When RbPaVO4 in Imma, orthorhombic is calculated with r2SCAN+U, the energy above the convex hull is 217 meV atom⁻¹, the density ρ is 6.19 g/cm^3 and the formation energy per atom including spin-orbit coupling is -2.865 eV per atom.

When K2TiS3 in C2/c is calculated with r2SCAN+rVV10, the energy above the convex hull is 0.0 meV atom⁻¹, the cohesive energy Ec is 4.27 eV per atom and the density ρ is 2.37 g/cm^3.

We ran r2SCAN+U on Cs2HgPu3O12 in P-1 and found that its energy above the convex hull is 40 meV atom⁻¹ and its density ρ is 7.05 g/cm^3.

When MoTe2 in Cmce is calculated with r2SCAN+rVV10, the energy above the convex hull is 12 meV atom⁻¹, the cohesive energy Ec is 3.96 eV per atom, the density ρ is 7.39 g/cm^3 and the formation energy per atom including spin-orbit coupling is -0.286 eV per atom. Experiment gives MoTe2 (P21/m) a formation enthalpy of -84 kJ/mol (powder, 298.15 K, quoted from O'Hare and Hope). Experiment gives MoTe2 (P63/mmc) a cohesive energy of 4.05 eV per atom (heats of formation). Experiment gives MoTe2 (hexagonal, P63/mmc) a density of 7.78 g/cm³ (powder, theoretical density from lattice constants).

When LiBrF4 in C2/c, monoclinic is calculated with r2SCAN meta-GGA, the energy above the convex hull is 0.0 meV atom⁻¹, the cohesive energy Ec is 2.76 eV per atom and the density ρ is 3.22 g/cm^3.

We ran r2SCAN meta-GGA on Rb4LiPu3O12 in Fmm2, orthorhombic and found that its energy above the convex hull is 0.0 meV atom⁻¹, its cohesive energy Ec is 4.89 eV per atom, its density ρ is 6.63 g/cm^3 and its formation energy per atom including spin-orbit coupling is -2.544 eV per atom.

When Tl3Ho3US8 in R-3m, rhombohedral is calculated with r2SCAN+rVV10 (remark: 4f levels left out), the energy above the convex hull is 25 meV atom⁻¹, the density ρ is 6.53 g/cm^3 and the μ_net without 4f moments is 0.00 μB per formula unit.

We ran r2SCAN+rVV10 on K2LiUSe4 in P2/m and found that its energy above the convex hull is 25 meV atom⁻¹, its cohesive energy Ec is 3.98 eV per atom, its density ρ is 4.81 g/cm^3 and its formation energy per atom including spin-orbit coupling is -1.462 eV per atom.

When Ca5Bi6O8Br12 in Immm, orthorhombic is calculated with r2SCAN meta-GGA, the energy above the convex hull is 0.0 meV atom⁻¹, the cohesive energy Ec is 3.87 eV per atom, the density ρ is 5.70 g/cm^3 and the formation energy per atom including spin-orbit coupling is -1.751 eV per atom.

When CsScCrCl6 in C2 is calculated with r2SCAN+U+rVV10, the energy above the convex hull is 42 meV atom⁻¹ and the density ρ is 2.61 g/cm^3.

We ran r2SCAN+rVV10 on C12H6N4 in P2_1/c, monoclinic and found that its energy above the convex hull is 298 meV atom⁻¹, its cohesive energy Ec is 5.56 eV per atom and its density ρ is 1.49 g/cm^3.

When Hf2Pt2AlSb in I-42d, tetragonal is calculated with r2SCAN meta-GGA, the energy above the convex hull is 0.0 meV atom⁻¹, the cohesive energy Ec is 6.15 eV per atom, the density ρ is 12.09 g/cm^3 and the formation energy per atom including spin-orbit coupling is -1.116 eV per atom.